Calculated properties

When Zr2N2O (I4/mmm) is calculated with SevenNet-0 (machine-learned potential) (remark: without LO-TO splitting), the top zone-centre optical mode is 664 cm-1.
Measurements on Te (P3121) find a volume of 34.00 Å³/atom (diffraction). We ran r2SCAN+rVV10 on rhombohedral Te (R-3m) and found that its average volume per atom is 31.9 Å³/atom.
Experiment gives Ga2Sn2S5 (Pna21) a density of 4.241 g/cm³ (orthorhombic, X-ray density). We ran DFT (r2SCAN) on orthorhombic Ga2Sn2S5 (Pna21) and found that its rigidity modulus is 16.7 GPa, its modulus of elasticity in tension is 41.6 GPa, its Poisson ratio is 0.24, its calculated density is 4.09 g cm⁻³, its inverse volume compressibility is 27.1 GPa and its A_U is 0.64.
We ran r2SCAN+rVV10 on Al(110) [Fm-3m] on Ca3GeO(121) [Imma] and found that its minimum atom–atom distance between film and substrate is 2.71 Å and its interface dipole potential is 1.84 eV.
When monoclinic CsLiCrO4 (P21/c) is calculated with DFT (r2SCAN), the hydrostatic pressure coefficient of the energy gap is 0.7 meV/GPa, the calculated ∂E_g/∂(ln V) is -0.02 eV, the calculated rate of change of the minimum vertical gap with the natural logarithm of volume is -0.17 eV and the inverse volume compressibility is 29.4 GPa.
When tantalum barium oxide glass (Ba/(Ta+Ba) = 0.13) is calculated with r2SCAN with HSE06's shift (remark: a learned potential made the glass), the calculated Tauc-plot optical bandgap is 4.602 eV and the refractive index at 633 nm is 2.084.
When trigonal Sr3MgIr2O9 (P-3m1) is calculated with DFT (r2SCAN), the average QTAIM atomic volume of Sr is 15.9 Å^3, the average QTAIM atomic volume of Mg is 4.3 Å^3, the average QTAIM atomic volume of Ir is 10.7 Å^3 and the average QTAIM atomic volume of O is 12.3 Å^3.
We ran DFT (r2SCAN) on monoclinic Ga4TiO8 (C2/m) (under an applied pressure of 4 GPa) and found that its direction-averaged hole mass m_h (harmonic mean) is 3.147 m0.
When electrons in MgCdGe2P4 (I-4) is calculated with r2SCAN with spin–orbit coupling, the maximum power factor per unit relaxation time (PF/τ) for Seebeck magnitudes ≥ 100 μV/K at 300 K is 20 ×10¹⁰ W/(m K² s).
We ran r2SCAN with spin–orbit coupling on monoclinic BiCdSe2Cl (C2/m) and found that its VB spin splitting is 0.00 meV, its linear-in-k valence-band spin-splitting parameter is 0.00 eV Å, its conduction-electron spin splitting is 0.00 meV and its conduction band spin splitting parameter α_c is 0.00 eV Å.
When orthorhombic AgB3O5 (Pna21) is calculated with DFT (r2SCAN), the electron Fröhlich parameter α_e is 2.73, the conduction-band polaron binding energy is 183 meV, the effective mass of the electron polaron is 1.6 m0, the Fröhlich coupling constant α for holes is 11.5 and the averaged LO-phonon energy E_LO is 64 meV.
When Hg4As2O7 (Pnma) is calculated with DFT (r2SCAN), the electron effective mass is 0.31 m0.
When rhombohedral LaThN2 (R-3m) is calculated with DFT (r2SCAN), the wavelength of the reflectance dip is 600 nm and the dip reflectivity R_dip is 2 %.
When Fe3Rh2Ir6 (P-1) is calculated with DFT (r2SCAN), the electric field gradient V_zz at Rh is 1.33 ×10²¹ V/m².
We ran DFT (r2SCAN) on rhombohedral LaCuSi2 (R-3m) and found that its calculated density is 5.669 g cm⁻³, its average distance from each atom to its closest neighbor is 2.586 Å, its cell length a is 4.030 Å, its lattice parameter c is 16.16 Å and its average nearest-neighbor distance at the 6-coordinate Cu site is 2.416 Å.
We ran DFT (r2SCAN) on a neutral In vacancy in Pt5InP (P4/mmm) (In-rich) and found that its ΔE_f is 2.51 eV.
We ran r2SCAN+rVV10 with HSE06 band edges on the Se_W defect in 2H-WSe2 (in the growth environment that most promotes this defect) and found that its defect formation energy at mid-gap is 3.06 eV.
When monoclinic Ta12O29 (C2/m) is calculated with hybrid DFT (HSE06), the calculated electronic band gap E_g with SOC included is 0.00 eV.
We ran DFT (r2SCAN) on tetragonal W3Mo (P4/mmm) and found that its ω_p (E ∥ a) is 7.5 eV and its plasma energy along the c axis is 7.5 eV.
When h-YMnO3 (P63cm) is calculated with r2SCAN0, the heat of formation is -3.05 eV/atom.
When monoclinic Ta2Nb9 (C2/m) is calculated with DFT (r2SCAN), the min. Nb–1NN distance is 2.829 Å and the distance from niobium to the furthest atom in its first coordination sphere is 2.888 Å.
When tetragonal Ti2PtAu (P4/mmm) is calculated with DFT (r2SCAN), the electric field gradient V_zz at Ti is 1.55 ×10²¹ V/m², the electric field gradient asymmetry η at the titanium nucleus is 0.00, the magnitude of the Ti quadrupole coupling constant is 9.23 MHz and the highest pure quadrupole resonance frequency of titanium is 1.98 MHz.
We ran DFT (r2SCAN) on monoclinic ZrSnO4 (P2/c) and found that its rigidity modulus is 79 GPa and its modulus of elasticity in tension is 208 GPa.
When Ag5AuCu2 (I4/mmm) is calculated with DFT-PBEsol (remark: without LO-TO splitting), the top zone-centre optical mode is 218 cm-1.